Computed values

LaRhC2 in P4_1, no. 76 by HSE06+SOC => undoped Seebeck coefficient (a, 300 K) 148 μV/K, undoped Seebeck coefficient (a, 600 K) 103 μV/K, undoped Seebeck coefficient (a, 900 K) 70 μV/K, undoped Seebeck coefficient (c, 300 K) -421 μV/K, undoped Seebeck coefficient (c, 600 K) -275 μV/K, undoped Seebeck coefficient (c, 900 K) -213 μV/K
Cu2BS3 in Cmc21 by r2SCAN => field gradient Vzz (Cu) -1.69 ×10²¹ V/m², field gradient's asymmetry (Cu) 0.35, quadrupole coupling size (Cu) 9.01 MHz, highest NQR line (Cu) 4.60 MHz, field gradient Vzz (B) 0.62 ×10²¹ V/m², field gradient's asymmetry (B) 0.58
Cu6Au5Zn in Immm, no. 71 by r2SCAN => mean Bader basin volume (Cu) 11.3 Å³, mean Bader basin volume (Au) 18.2 Å³, mean Bader basin volume (Zn) 11.9 Å³
La5InAl4 in P4/mmm, no. 123 by r2SCAN => unscreened plasma energy of free electrons 2.91 eV, least unscreened plasma energy over polarisations 2.60 eV, lowest plasmon 11.89 eV, plasmonic quality −ε1/ε2 at 633 nm 0.20, sunlight absorbed by an opaque piece 38 %, daylight through a 10 nm film 19 %
V3O5F (013) surface in Pmn2_1, no. 31, O termination above OF by r2SCAN => work function 5.19 eV
Rb6Au3IBr2 in C2/m, no. 12 by r2SCAN+rVV10 => energy above hull 65 meV/atom, cohesive energy 2.75 eV/atom, density 4.62 g/cm³, formation energy with spin-orbit coupling -0.974 eV/atom
Li4RhSbO6 in C2, no. 5 by r2SCAN => rms displacement at 298 K (Li, a) 0.139 Å, rms displacement at 298 K (Li, b) 0.131 Å, rms displacement at 298 K (Li, c) 0.127 Å, rms displacement at 298 K (Rh, a) 0.053 Å, rms displacement at 298 K (Rh, b) 0.055 Å, rms displacement at 298 K (Rh, c) 0.061 Å
CaNi(CO3)2 in R-3, no. 148 by r2SCAN+U+rVV10 (remark: the magnetic order is undecided) => largest atomic moment 1.73 μB, magnetisation 0.22 T, lead of parallel spins over the best other order 0.0 meV per magnetic atom
HgY in Pm-3m, no. 221 by PET-OMAD-S (machine-learned potential) => longitudinal speed of sound in a polycrystal 3.241 km/s, transverse speed of sound in a polycrystal 1.651 km/s, elastic Debye temperature 189.5 K
CrPtPdNi in P2/m, no. 10, +0.8% isotropic strain within the (010) plane by PBEsol => lattice constant a 4.557 Å, lattice constant b 2.674 Å, lattice constant c 4.683 Å, density 12.74 g/cm³, mean distance to the nearest neighbour 2.642 Å, shortest distance from Pt to its first shell of neighbours 2.642 Å
LiPtIn2 in Fm-3m, no. 225 by r2SCAN => shear modulus 33.5 GPa, Young's modulus 90.5 GPa, Poisson ratio 0.35, density 10.2 g/cm³, hydrostatic bulk modulus 101 GPa, universal anisotropy index 3.4
Sn4SiGe3 in R3m, +0.75% uniaxial strain along [0001] by r2SCAN => mean transverse strain -0.157 %
wurtzite indium(III) phosphide in P6_3mc, no. 186, uniaxial strain ε = +1.5% along [1-100] by Vashishta (force field) => volume 26.0 Å³/atom; vs observed: unstrained InP (F-43m): volume 25.41 Å³/atom (diffraction)
Heusler Co2FeSn (110) surface by r2SCAN => work function 4.62 eV
Y2O2(O2) in C2/m by r2SCANh, of the electrons alone, at long wavelengths => birefringence 0.122, refractive index 1.924
La2SbS in R-3m, 121Sb Mössbauer spectrum by r2SCAN+rVV10 => isomer shift against InSb (Sb) 1.15 mm/s, quadrupole coupling (Sb) -0.79 mm/s, field gradient Vzz (Sb) 1.80 ×10²¹ V/m², field gradient's asymmetry (Sb) 0.00